Within r2SCAN and r2SCAN+rVV10, orthorhombic CsGaBr4 in Pnma (remark: has imaginary modes) is found to have an ion-clamped dielectric constant of 2.92, a n of 1.71, a double refraction of 0.008, a sub-bandgap reflectance of 0.069, an optical polarizability of 20.5 Å³ per formula unit and an ω_LO,max of 301 cm⁻¹. tetragonal Cu2HgO4 in I4_1/amd was studied in HSE, where its ion-clamped dielectric constant equals 6.35, its n equals 2.52, its double refraction equals 0.777, its sub-bandgap reflectance equals 0.187 and its optical polarizability equals 13.3 Å³ per formula unit. Within r2SCAN+U and HSE06, rhombohedral La3MoO6 in R-3 is found to have an ion-clamped dielectric constant of 4.16, an ionic permittivity of 10.8, a n of 2.04, a double refraction of 0.040, a sub-bandgap reflectance of 0.117 and an optical polarizability of 20.2 Å³ per formula unit. orthorhombic AgGaSeS in I2_12_12_1 was studied in r²SCAN, where its ion-clamped dielectric constant equals 6.93, its ionic permittivity equals 3.12, its n equals 2.63, its double refraction equals 0.053, its sub-bandgap reflectance equals 0.202 and its optical polarizability equals 14.6 Å³ per formula unit. Within HSE, monoclinic FeHC5O4 in C2/m is found to have an ion-clamped dielectric constant of 3.72, a n of 1.93, a double refraction of 0.489, a sub-bandgap reflectance of 0.100 and an optical polarizability of 12.6 Å³ per formula unit. Within r2SCAN and HSE06, Ag5Bi2F12 in C2/m (remark: has imaginary modes) is found to have an ion-clamped dielectric constant of 4.24, a n of 2.06, a double refraction of 0.519, a sub-bandgap reflectance of 0.120, an optical polarizability of 33.9 Å³ per formula unit and an ω_LO,max of 432 cm⁻¹. Within r²SCAN, monoclinic Cu2MgSiSeS3 in Cm is found to have an ion-clamped dielectric constant of 6.32, an ionic permittivity of 2.18, a n of 2.51, a double refraction of 0.110, a sub-bandgap reflectance of 0.186 and an optical polarizability of 23.6 Å³ per formula unit. Within r2SCAN+U+rVV10 and HSE06, CdCl2-type NiCl2 is found to have an ion-clamped dielectric constant of 3.58, an ionic permittivity of 1.75, a n of 1.89, a double refraction of 0.225, a sub-bandgap reflectance of 0.095 and an optical polarizability of 6.60 Å³ per formula unit. Within r2SCAN and HSE06, tetragonal SnGeMoO6 in P4_2nm is found to have an ion-clamped dielectric constant of 4.77, an ionic permittivity of 10.7, a n of 2.18, a double refraction of 0.138, a sub-bandgap reflectance of 0.138 and an optical polarizability of 13.1 Å³ per formula unit. Mn3B7O13I in F-43c was studied in HSE, where its ion-clamped dielectric constant equals 3.43, its n equals 1.85, its double refraction equals 0.000, its sub-bandgap reflectance equals 0.089 and its optical polarizability equals 25.0 Å³ per formula unit. orthorhombic NaP5 in Pnma was studied in HSE, where its ion-clamped dielectric constant equals 8.07, its n equals 2.84, its double refraction equals 0.350, its sub-bandgap reflectance equals 0.230 and its optical polarizability equals 21.2 Å³ per formula unit. Within r2SCAN and r2SCAN+rVV10, K2AgVSe4 in Fddd (remark: has imaginary modes) is found to have an ion-clamped dielectric constant of 5.49, an ionic permittivity of 2.86, a n of 2.34, a double refraction of 0.335, a sub-bandgap reflectance of 0.161 and an optical polarizability of 32.0 Å³ per formula unit. Within r²SCAN, alpha-Mg2SiO4 is found to have an ion-clamped dielectric constant of 2.72, an ionic permittivity of 4.16, a n of 1.65, a double refraction of 0.032, a sub-bandgap reflectance of 0.060 and an optical polarizability of 6.30 Å³ per formula unit. Measurements on Mg2SiO4 (Pnma) find a refractive index of 1.65 (orthorhombic, at 589 nm) and a size of the birefringence of 0.035 (forsterite, at 589 nm, gamma minus alpha). BaLaScO4 in I4mm was studied in HSE, where its ion-clamped dielectric constant equals 4.18, its n equals 2.04, its double refraction equals 0.051, its sub-bandgap reflectance equals 0.118 and its optical polarizability equals 13.2 Å³ per formula unit. CsAuF4 in Immm was studied in HSE, where its ion-clamped dielectric constant equals 2.42, its n equals 1.56, its double refraction equals 0.164, its sub-bandgap reflectance equals 0.047 and its optical polarizability equals 8.70 Å³ per formula unit. triclinic Cs3MnO3 in P-1 was studied in PBEsol+U, where its ion-clamped dielectric constant equals 3.99, its ionic permittivity equals 7.15, its n equals 2.00, its double refraction equals 0.198, its sub-bandgap reflectance equals 0.111 and its optical polarizability equals 19.2 Å³ per formula unit. trigonal LaNiIrO6 in P312 was studied in HSE, where its ion-clamped dielectric constant equals 6.79, its n equals 2.61, its double refraction equals 0.522, its sub-bandgap reflectance equals 0.198 and its optical polarizability equals 18.4 Å³ per formula unit. monoclinic CaZn(SO4)2 in C2/m was studied in r²SCAN (remark: has imaginary modes), where its ion-clamped dielectric constant equals 2.67, its n equals 1.63, its double refraction equals 0.015, its sub-bandgap reflectance equals 0.058, its optical polarizability equals 12.6 Å³ per formula unit and its ω_LO,max equals 1269 cm⁻¹. Within GGA-PBEsol, tetragonal Ca2MgSi2O7 in P-42_1m is found to have an ion-clamped dielectric constant of 2.95. Within HSE, BaZnO2 in Pna21 is found to have an ion-clamped dielectric constant of 3.61, a n of 1.90, a double refraction of 0.064, a sub-bandgap reflectance of 0.096 and an optical polarizability of 7.58 Å³ per formula unit. Within r2SCAN+rVV10 and PBEsol+U, monoclinic MnSb2S4 in C2/m is found to have an ion-clamped dielectric constant of 10.4, a n of 3.22, a double refraction of 0.590, a sub-bandgap reflectance of 0.277, an optical polarizability of 29.7 Å³ per formula unit and an ω_LO,max of 335 cm⁻¹. weberite-type Pr3NbO7 was studied in HSE, where its ion-clamped dielectric constant equals 4.37, its n equals 2.09, its double refraction equals 0.017, its sub-bandgap reflectance equals 0.124 and its optical polarizability equals 20.4 Å³ per formula unit. Ba3P6O6N8 in P-3 was studied in r²SCAN, where its ion-clamped dielectric constant equals 3.57, its ionic permittivity equals 7.06, its n equals 1.89, its double refraction equals 0.058, its sub-bandgap reflectance equals 0.095 and its optical polarizability equals 33.2 Å³ per formula unit. Within HSE, triclinic C4H6CdClN2O4P in P-1 is found to have an ion-clamped dielectric constant of 2.89, a n of 1.70, a double refraction of 0.193, a sub-bandgap reflectance of 0.067 and an optical polarizability of 18.8 Å³ per formula unit. Within HSE, tetragonal Na5Pr4Ge4O16F in I-4 is found to have an ion-clamped dielectric constant of 3.06, a n of 1.75, a double refraction of 0.022, a sub-bandgap reflectance of 0.074 and an optical polarizability of 40.8 Å³ per formula unit. tetragonal Ba3Hf2S7 in I4/mmm was studied in r2SCAN and r2SCAN+rVV10, where its ion-clamped dielectric constant equals 6.69, its ionic permittivity equals 29.8, its n equals 2.59, its double refraction equals 0.105, its sub-bandgap reflectance equals 0.196 and its optical polarizability equals 49.0 Å³ per formula unit. double perovskite Ca2CoTeO6 was studied in r2SCAN+U and HSE06, where its ion-clamped dielectric constant equals 3.73, its ionic permittivity equals 9.52, its n equals 1.93, its double refraction equals 0.013, its sub-bandgap reflectance equals 0.101 and its optical polarizability equals 13.4 Å³ per formula unit. Within HSE, wurtzite-derived Mg2SbN3 is found to have an ion-clamped dielectric constant of 4.69, a min. optical phonon freq. (Γ point) of 142 cm⁻¹ and a highest zone-centre phonon wavenumber with the longitudinal-optical (LO) correction of 825 cm⁻¹. Within HSE, orthorhombic SrWO4 in Cmc2_1 is found to have an ion-clamped dielectric constant of 4.27, a n of 2.07, a double refraction of 0.147, a sub-bandgap reflectance of 0.121 and an optical polarizability of 10.1 Å³ per formula unit. Measurements on SrWO4 (scheelite, I41/a) find a refractive index of 1.8897 (single crystal, at 632.8 nm, in the basal plane, minimum deviation prism). Within r²SCAN, HgP2 in Pna21 is found to have an ion-clamped dielectric constant of 11.7, an ionic permittivity of 3.85, a n of 3.41, a double refraction of 0.039, a sub-bandgap reflectance of 0.299 and an optical polarizability of 12.9 Å³ per formula unit. Within r²SCAN, cubic Ag3PO4 (remark: has imaginary modes) is found to have an ion-clamped dielectric constant of 4.10, a n of 2.03, a double refraction of 0.000, a sub-bandgap reflectance of 0.115, an optical polarizability of 13.2 Å³ per formula unit and an ω_LO,max of 1007 cm⁻¹. As measured, Ag3PO4 (P-43n) has a refractive index of 1.975 (powder, at 589 nm, grain immersion in index oils). hexagonal ZnIn2S4 in P-3m1 was studied in r2SCAN and r2SCAN+rVV10, where its ion-clamped dielectric constant equals 6.10, its ionic permittivity equals 4.41, its n equals 2.47, its double refraction equals 0.053, its sub-bandgap reflectance equals 0.180 and its optical polarizability equals 24.3 Å³ per formula unit. In experiments on ZnIn2S4 (R3m), the refractive index is 2.5 (single crystal, at 480 nm, interference fringes at 10 micrometre wavelength). In experiments on ZnIn2S4 (phase not stated), the electronic permittivity is 6 (in the basal plane, 300 K, uniaxial (non-spinel) modification, infrared).